With derived from a Pourbaix diagram (r2SCAN+rVV10, with tabulated energies of ions and oxides), we obtain for Mo₃SeS₃ [R3̄, rhombohedral] a max. ΔG_pbx per Mo atom (pH 0, −0.2 to 0.2 V) of 0.62 eV.